Simulation summary

compound; symmetry; case; method; volume [Å³/atom]; observed
Ca2Co2O5; Ima2; -; r2SCAN+U; 11.9; Ca2Co2O5 (Pbcm): volume = 11.94 Å³/atom (100 K, diffraction)
CaCoNi2Ga4; R-3m; -; GGA-PBEsol; 15.3; -
InPt₄NiFe₂; Fmmm, orthorhombic; -; GGA-PBEsol; 14.2; -
Ta2Ni3; P4/nmm; -; r²SCAN; 13.5; -
SnGeSe₃; P2₁/c, monoclinic; -; rVV10; 28.5; -
Hf2Co6B; Fm-3m; -0.75% biaxial strain in the (001) plane; GGA-PBEsol; 11.3; -
Zn₂VO₉P₂; I4cm, tetragonal; -; r2SCAN+U+rVV10; 12.7; volume = 12.85 Å³/atom (293 K, diffraction)
RuLiAs; P4/nmm, tetragonal; -; r²SCAN; 16.4; -